Computed values

According to r2SCAN+rVV10 shifted to the HSE06 gap, YAs3S6 (space group P21/m) has a refractive index at 589 nm (at 30° from a) of 3.06, a refractive index at 589 nm (at 44° from c) of 3.81 and a refractive index at 589 nm (along b) of 4.07.
At the r2SCAN+rVV10 level, monoclinic Cd2K2TeSe2 (space group C2/m) shows an electron mass (at 18° from the normal to the bc plane) of 0.17 m_e, an electron mass (along b) of 0.24 m_e and an electron mass (at 18° from c) of 0.33 m_e.
At the DFT (r2SCAN) level, the (010) facet of D0a Cu3Ti (a half-occupied layer of Cu termination above TiCu) shows a surface energy of 2.08 J/m².
At the DD-RSH-CAM with spin-orbit coupling level, rhombohedral BaHfB2O6 (space group R-3c) shows a calculated excess of the least direct gap over the band gap by DD-RSH-CAM of 0.00 eV.
According to hybrid DFT (HSE06), interstitial O in ZrTiO4 (space group P2/c) has a transition level above valence band (+2/0) of 1.04 eV, a transition level below conduction band (+2/0) of 3.71 eV, a transition level above valence band (0/-2) of 2.42 eV and a transition level below conduction band (0/-2) of 2.32 eV.
According to DFT (r2SCAN), Co3Sb5As (space group P2/m) has a volume of 19.3 Å³ per atom.
According to DFT (r2SCAN), monoclinic In3Cu2La3 (space group C2/m) has an interband ε2 (3 eV) of 9.3 and an interband ε2 (5 eV) of 7.3.
According to hybrid DFT (HSE06), orthorhombic GaKH2 (space group Cmcm) has a volume of 18.5 Å³ per atom.
At the DFT (r2SCAN) level, hexagonal AlGaSc (space group P63/mmc) shows a width of hyperbolic range of 0.00 eV and a mean interband ε2 from 800 to 2500 nm of 27.
According to DFT (r2SCAN), MgZn2-type Na2Cs has a resistivity rise at 300 K of 0.34 % per K, a resistivity at 77 K of 8.0 μΩ cm, a resistivity of 8nm wire along best of three axes at 300 K of 55 μΩ cm, a current weighted mean free path at 300 K of 11 nm, a Drude lifetime at 300 K of 18 fs and an electronic thermal conductivity by Wiedemann Franz at 300 K of 21 W/(m K).
At the DFT (r2SCAN) level, Sc2CoRh (space group P4/mmm) shows a plasma frequency of 4.17 eV, a rms Fermi velocity of 5.86 ×10⁵ m/s, a resistivity times mean free path of 17.7 ×10⁻¹⁶ Ω m², a lowest plasma frequency of 3.90 eV, a highest plasma frequency of 4.66 eV and a resistivity times mean free path along best axis of 14.9 ×10⁻¹⁶ Ω m².
In experiments on In2HgSe4 (I-4), the band gap is 1.45 eV. At the G0W0 from HSE06 level, tetragonal In2HgSe4 (space group I-4) (r2SCAN+rVV10 optimized structure) shows a calculated least direct gap of 1.83 eV.
According to DFT (r2SCAN), tetragonal IrTiInO6 (space group P42nm) has a mean electron mass of 2.50 electron masses.
According to r2SCAN+rVV10, the (111) facet of NaCl-type LaTe (Te termination above La and, on the other side, La termination above Te) has a mean surface energy of 1.20 J/m² and a mean tensile surface stress averaged over directions of 0.3 N/m.
At the r2SCAN+rVV10 with HSE06 band edges level, v_Sc in trigonal Sc2CF2 (space group P-3m1) shows an emission width at 300 K (electron capture at charge -1) of 0.45 eV.
At the DFT (r2SCAN) level, Zr2NbAl (space group Cmcm) shows a wavelength (dip in reflectance) of 580 nm and a reflectance (dip in reflectance) of 53 %.